First-principles data

Q: What does DFT-PBEsol give for Te1 Zn1 (P6422) (under 8 GPa pressure)?
A: The volume per atom is 22.5 A^3/atom.
In the lab, Te1 Zn1 (F-43m) at ambient pressure shows a volume of 28.22 Å³/atom (diffraction).

Task: estimate the SevenNet-l3i5+D3(BJ) (machine-learned potential) result for Bi2 O4 Sr3 Te2 (R-3m).
Answer: volume per atom 21.4 A^3/atom

Task: estimate the r2SCAN+SOC result for B1 Cu2 Ga1 S4 (I-4).
Answer: volume per atom 16.2 A^3/atom

Task: estimate the DFT (r2SCAN) result for Al1 Ca1 (Cmcm).
Answer: volume per atom 25.8 A^3/atom

Task: estimate the hybrid DFT (HSE06) result for Hf3 O1 (R-3c).
Answer: volume per atom 17.3 A^3/atom

Q: What does DFT (r2SCAN) give for Au3 Ba2 (R-3m)?
A: The volume per atom is 32.0 A^3/atom.

Q: What does DFT (r2SCAN) give for F6 Li1 Mg1 Pd1 (P42nm)?
A: The volume per atom is 11.1 A^3/atom.

Q: What does r2SCAN+U give for a random alloy of LaV0.25Sc0.75O3 (Pnma)?
A: The volume per atom is 13.0 A^3/atom.

Task: estimate the OFR2 result for C2 Rh1 Y1 (Amm2) (+2% [010] uniaxial strain).
Answer: volume per atom 13.2 A^3/atom

Task: estimate the DFT-PBEsol result for Hf2 In1 Si2 (Immm).
Answer: volume per atom 17.7 A^3/atom

Task: estimate the DFT (r2SCAN) result for Pd1 Pt3 Y4 (P4/mmm).
Answer: volume per atom 21.2 A^3/atom

Q: What does DFT (r2SCAN) give for F3 Mg1 Tl1 (Pm-3m)?
A: The volume per atom is 13.6 A^3/atom.

Q: What does TM give for Sc6Zn2HgAl3 (Cmmm) (remark: doubtful: the cell isn't fully relaxed)?
A: The volume per atom is 19.1 A^3/atom.

Q: What does MACE-MPA-0 (machine-learned potential) give for Nb2 W5 (R-3m)?
A: The volume per atom is 16.6 A^3/atom.

Q: What does rev-vdW-DF2 give for ordered GeS0.25Se0.75 (Pm) (+2% [010] uniaxial strain)?
A: The volume per atom is 23.0 A^3/atom.

Q: What does DFT-PBEsol give for HfZrNi4B4 (Cmmm)?
A: The volume per atom is 10.1 A^3/atom.